Simulation summary

When BaLa2ZnS5 (I4/mcm) is measured, the volume is 24.20 Å³/atom (diffraction).
Q: What does PBEsol give for BaLa2ZnS5 [I4/mcm]?
A: The mean atomic volume is 23.3 A^3/atom.

Task: estimate the r2SCAN result for La2NiZn5 [Cmcm].
Answer: mean atomic volume 19.8 A^3/atom

Task: estimate the r2SCAN result for ScMg4Pd5 [P4/mmm].
Answer: mean atomic volume 16.2 A^3/atom

Task: estimate the r2SCAN result for CuRh5V4 [P4/mmm].
Answer: mean atomic volume 13.4 A^3/atom

Q: What does PBEsol give for Pd6AuSn [P-6m2]?
A: The mean atomic volume is 15.4 A^3/atom.

Q: What does r2SCAN give for Al2BGaN4 [P21]?
A: The mean atomic volume is 10.1 A^3/atom.

Task: estimate the r2SCAN result for LaAu3Ga3 [Pmmn].
Answer: mean atomic volume 19.7 A^3/atom

Task: estimate the rVV10 result for FeS5TeV2 [Cm].
Answer: mean atomic volume 19.2 A^3/atom

Q: What does r²SCAN+rVV10 give for Br2Dy2Ge [P-3m1]?
A: The mean atomic volume is 28.5 A^3/atom.

In experiments on CaCO3 (R-3c), the volume is 12.27 Å³/atom (diffraction).
Q: What does HISS+SOC give for CaCO3 [C2/m]?
A: The mean atomic volume is 11.8 A^3/atom.

Q: What does r2SCAN give for Ca3In2O6 [I4/mmm]?
A: The mean atomic volume is 14.6 A^3/atom.

Q: What does r²SCAN+rVV10 give for Al2MnSb2Te2Zn [R3m]?
A: The mean atomic volume is 29.4 A^3/atom.

Q: What does r²SCAN+rVV10 give for La7BCl12 [R-3]?
A: The mean atomic volume is 30.4 A^3/atom.

Q: What does r²SCAN+rVV10 give for ORh2S2 [C2/c]?
A: The mean atomic volume is 14.1 A^3/atom.

Q: What does r2SCAN give for Mg2CoRhAs2 [Ibam]?
A: The mean atomic volume is 16.2 A^3/atom.

Q: What does r2SCAN give for CuLaRh [Imma]?
A: The mean atomic volume is 18.3 A^3/atom.